Computed values

formula & space group & case & lab value & method & result \\
\hline
Heusler ErPd2In & - & - & volume = 18.63 Å³/atom (diffraction) & r2SCAN & V/N 18.8 A^3/atom \\
potassium vanadium molybdenum sulfide (K2VMo5S6) & Pm & - & - & r2SCAN+rVV10 & energy relative to competing phases 48 meV/atom \\
Zr4Al2CN & P-3m1 & - & - & PET-MAD-S 1.6 (machine-learned potential) & lowest zone-centre optic mode frequency (negative when imaginary) 72.71 cm-1 \\
ordered WS0.75Se1.25 & P3m1 & under biaxial strain of +1% in the (0001) plane & - & GFN1-xTB (tight binding) & orientationally averaged effective hole mass (harmonic average) 0.719 m0; ΔE vs. the undeformed cell 2.388 meV/atom; avg. in-plane stress (+ = tension) 2.083 GPa \\